Computed values

| formula | symmetry | case | measured | theory | result |
|---|---|---|---|---|---|
| Au2EuSi2 | #139 | - | - | r2SCAN | calculated SOC-corrected band gap 0.00 eV |
| Al1.5Co0.5O3 | #167 | random-alloy phase | - | HSE06 | calculated SOC-corrected band gap 4.27 eV |
| MgTaCoRu | F-43m | - | - | r2SCAN | calculated SOC-corrected band gap 0.00 eV |
| Ca3Te2 | R-3m | - | - | HSE06 | calculated SOC-corrected band gap 0.00 eV |
| SrTa3Se6 | P63/mcm | - | - | r2SCAN+rVV10 | calculated SOC-corrected band gap 0.00 eV |
| ordered Hg0.25Zn0.75SiAs2 | #81 | - | - | r2SCANh | calculated SOC-corrected band gap 1.73 eV; ρ 5.23 g/cm³; decomposition energy (negative if stable) 14 meV atom⁻¹ |
| SnAlBa2Se5 | #36 | - | - | HSE06 | calculated SOC-corrected band gap 0.00 eV |
| SnMgPuH | #129 | - | - | r2SCAN | calculated SOC-corrected band gap 0.00 eV |
| Au2Cu2PtPd2 | #12 | - | - | r2SCAN | calculated SOC-corrected band gap 0.00 eV |
| FeSi-type BeAu | - | - | band gap 0 eV (a metal, no gap) | r2SCAN | calculated SOC-corrected band gap 0.00 eV |
| SrW0.35Mo0.65O4 | #88 | random-alloy phase | - | HSE06 | calculated SOC-corrected band gap 5.32 eV; calculated band-gap bowing 0.86 eV |
| La4GeBi | #15 | - | - | r2SCAN | calculated SOC-corrected band gap 0.00 eV |
| La5Au | P4/mmm | - | - | r2SCAN | calculated SOC-corrected band gap 0.00 eV |
| Ba2Te7O16 | #5 | - | - | HSE06 | calculated SOC-corrected band gap 4.09 eV; decomposition energy (negative if stable) 48 meV atom⁻¹ |
| Ir12RuCo3 | #123 | - | - | r2SCAN | calculated SOC-corrected band gap 0.00 eV |
| Bi2Mg | #63 | - | - | r2SCAN+rVV10 | calculated SOC-corrected band gap 0.00 eV |
| Se11F72Te | #147 | - | - | HSE06 | calculated SOC-corrected band gap 6.49 eV |
| Ca2Pt7 | R-3m | - | - | r2SCAN | calculated SOC-corrected band gap 0.00 eV |
| Pt2Zr4N | #227 | - | - | r2SCAN | calculated SOC-corrected band gap 0.00 eV |
| IrRhBa6 | #12 | - | - | r2SCAN+rVV10 | calculated SOC-corrected band gap 0.00 eV |
| Hf4ScN4 | #87 | - | - | r2SCAN | calculated SOC-corrected band gap 0.00 eV |
| Sn4Pt3MgBa2 | #115 | - | - | r2SCAN | calculated SOC-corrected band gap 0.00 eV |
| Au4Ag8Ge | #6 | - | - | r2SCAN | calculated SOC-corrected band gap 0.00 eV |
| In3AuRh2Y3 | #189 | - | - | r2SCAN | calculated SOC-corrected band gap 0.00 eV |